In the laboratory, ZnPH3C4N2O3 (P21/c, 56 atoms per cell, 293 K, diffraction) shows a unit-cell volume of 618.6 Å³.

In the laboratory, Al2CuO4 (cubic spinel, Fd-3m, 56 atoms per cell, 298 K) shows a unit-cell volume of 528.7 Å³.

According to lab measurements, NaCoF3 (Pnma, Z = 4, 293 K, diffraction) has a unit-cell volume of 236.7 Å³.

In the laboratory, ErInPd2 (Fm-3m, 16 atoms per cell, powder X-ray diffraction) shows a unit-cell volume of 298.8 Å³.

According to lab measurements, K2Hg(CN)4 (H1_1 (spinel type), Fd-3m, 88 atoms per cell, diffraction) has a unit-cell volume of 2092 Å³.

In the laboratory, FeB (Pnma, 8 atoms per cell, powder, room-temperature XRD) shows a unit-cell volume of 65.99 Å³.

In the laboratory, C18H12CrF6 (P-1, Z = 1, 293 K, diffraction) shows a unit-cell volume of 398.9 Å³.

In the laboratory, UO2 (cubic, Fm-3m, 12 atoms per cell, oxide formed on uranium at 140 C, X-ray powder diffraction) shows a unit-cell volume of 162.8 Å³.